Experiment gives BaS2 (C2/c) a band gap of 2.72 eV (nanostructure, diffuse reflectance). When barium disulfide (space group C2/c, monoclinic) is calculated with hybrid DFT (HSE06), the theoretical VBM–CBM gap is 2.7 eV.